DFT results

PBEsol+DMFT run on iron diboride (FeB2) [#62] finished: maximum long-time d-shell magnetic moment in the paramagnetic phase = 0.000 Bohr magnetons, largest unscreened (instantaneous) d-shell local moment = 1.649 Bohr magnetons
r²SCAN+D3(BJ) run on silicon monotelluride (SiTe) [#36] finished: mean atomic volume = 28.6 A^3/atom
vdW-DF-cx run on Au7Si [#225] finished: lowest zone-center optical phonon frequency (negative if imaginary) = -35.84 cm⁻¹
r²SCAN+rVV10 run on C14H11ClN2OS [#2] finished: 2p orbital population per N atom (occupied states) = 3.5, nitrogen 2p band centre (filled states only, valence band top at zero) = -6.41 eV, 3p orbital population per S atom (occupied states) = 4.3, sulfur 3p band centre (filled states only, valence band top at zero) = -1.50 eV, 3p orbital population per Cl atom (occupied states) = 5.1, chlorine 3p band centre (filled states only, valence band top at zero) = -3.58 eV
SevenNet-l3i5 (machine-learned potential) run on CoGaAl [P42/mmc] finished: formation energy per atom = -0.46 eV/atom
HSE12s run on Co3Zn [P-6m2], (11-20) surface, 5.0 Å film (remark: doubtful: the cells may be in different spin or electronic states, so their differences needn't come from the stated change) finished: E_vac − E_F = 4.29 eV
DFT (PBEsol) run on Sr4Se3Te [#139], on the lattice of Ba4Se3Te finished: lowest zone-center optical phonon frequency (negative if imaginary) = 56.32 cm⁻¹, direction-averaged optical dielectric constant = 5.287, long-wavelength index of refraction (isotropic average) = 2.299, extraordinary minus ordinary refractive index = -0.001
r2SCAN meta-GGA run on Co3CaAs2 [#12] finished: mean atomic volume = 15.6 A^3/atom
r2SCAN meta-GGA run on KBBF (KBe2(BO3)F2) [#167] finished: elastic shear modulus = 40.8 GPa, Young modulus = 97.6 GPa, Poisson's ratio ν = 0.20, density = 2.44 g/cc, modulus of hydrostatic compression = 27.9 GPa, universal anisotropy factor A_U = 6.3 [experiment: bulk modulus 31 GPa (synchrotron powder XRD to 10.2 GPa); KBe2(BO3)F2 (R32): density 2.4 g/cm³ (single crystal)]
r2SCAN meta-GGA run on Mg2BiO4 [#53] finished: total magnetic moment per atom = 0.00 μ_B/atom
HSE06 hybrid DFT run on wurtzite AlN [P63mc], Ge on Al's site next to Sc on Al's site (remark: some electrons of Ge_Al–Sc_Al(-2) may be the host's own) finished: pairing energy (Fermi level at the conduction band minimum, energy released on pairing) = 0.34 eV
r2SCAN meta-GGA run on RhFeKS3 [#11] finished: shortest Fe–S distance = 2.26 Å, shortest Rh–S distance = 2.36 Å, shortest K–S distance = 3.15 Å
r²SCAN+U run on Zr2K2O5 [#52] finished: density = 4.10 g/cc, energy relative to competing phases = 13 meV per atom [experiment: density 4.08 g/cm³ (β, single crystal, X-ray density)]
r2SCAN meta-GGA run on AgRhSr3 [#14] finished: resistivity–mean free path product along the worst axis = 51.6 ×10⁻¹⁶ Ω m²
SevenNet-l3i5 (machine-learned potential) run on Ta2W2Mo [I4mm], +1% uniaxial strain along [100] finished: energy relative to the unstrained structure = 0.804 meV per atom, σ (uniaxial, tension positive) = 1.533 GPa
DFT (PBEsol) run on NiNa2S2 [#72] (remark: not the ground state) finished: total magnetic moment per atom = 0.25 μ_B/atom